- Al1 H6 Mg3 N1 O12 Si3 (space group P21): a hybrid's calculation of manganese's light (HSE06 ΔSCF on r2SCAN+U's structure, scaled to measurement) E_em(Mn²⁺) 1.65 eV